DFT results

With HSE06 hybrid DFT, we obtain for the As_N-As_N complex in alpha-gallium(III) nitride a binding energy (positive if they attract) (Fermi level at the valence band's top) of 1.56 eV, a binding energy (positive if they attract) (Fermi level at mid-gap) of -0.02 eV, a binding energy (positive if they attract) (Fermi level at the conduction band's bottom) of -0.02 eV and a binding energy (positive if they attract) (between neutral defects) of -0.02 eV.
Calculations on ZrZn5 (space group P6/mmm) with r2SCAN meta-GGA yield a nearest neighbours (Zn–Zn) of 2.51 Å and a nearest neighbours (Zr–Zn) of 2.96 Å.
Calculations on CaAg2In2 (space group P4/nmm) with r2SCAN meta-GGA yield a nearest neighbours (Ag–In) of 2.67 Å and a nearest neighbours (Ca–Ag) of 3.42 Å.
Calculations on the (101) facet of CaNiN (calcium nickel nitride) (space group P42/mmc) (no spin) with GGA-PBEsol yield a surface energy of 1.47 J/m².
Calculations on NiPtSi2 (space group Pmn21) with r2SCAN meta-GGA yield a shear modulus of 83 GPa and a Young's modulus of 217 GPa.
With r2SCAN meta-GGA, we obtain for Ba5Si3F (space group I4/mcm) an interband ε2 (0.5 eV) of 3.0, an interband ε2 (0.75 eV) of 1.9, an interband ε2 (1 eV) of 2.7, an interband ε2 (1.25 eV) of 7.2, an interband ε2 (1.5 eV) of 15 and an interband ε2 (2 eV) of 15.
With r²SCAN+rVV10, we obtain for the PdS2 homobilayer (remark: this method failed a lab check: work of separation) a work of separation of 0.407 J/m².
Calculations on K4SeS3 (space group P3m1) with GGA-PBEsol yield a volume of 30.1 Å³ per atom.
With r2SCAN meta-GGA, we obtain for Ba2Pd2Sn (space group C2/c) a states at the Fermi level of 0.65 per eV per atom.
Calculations on AgInO2 (01-12) covered by MgO (100) with r²SCAN+rVV10 yield a work of separation of 0.897 J/m², a shortest distance across of 2.15 Å and an interface dipole of -0.846 eV.
Calculations on CuRhSnS4 (space group Imma) with r2SCAN meta-GGA yield a mean Bader basin volume (Cu) of 14.7 Å³, a mean Bader basin volume (Rh) of 14.1 Å³, a mean Bader basin volume (Sn) of 14.3 Å³ and a mean Bader basin volume (S) of 21.9 Å³.
With r2SCAN meta-GGA, we obtain for Sc2NiZn (space group P4/mmm) a resistivity times mean free path along worst axis of 13.1 ×10⁻¹⁶ Ω m².
With GW (G0W0@r²SCAN), we obtain for Mo2SeS3 (space group P-6m2) a calculated band gap of 1.25 eV. When Mo2SeS3 (alloy, P63/mmc) is measured, the optical gap is 1.79 eV (1 layer, photoluminescence).
Calculations on the Si 2p3/2 level in wurtz-stannite Cu2CdSiS4 with HSE06 hybrid DFT yield a binding energy from the valence band top of 100.56 eV.
With r2SCAN meta-GGA, we obtain for LiTi2Ta6Nb10C15S6 (space group P31m) a calculated band gap of 0.00 eV.
With r²SCAN+D4, we obtain for CdBr2 (cadmium(II) bromide) (space group R-3m) a volume of 29.3 Å³ per atom.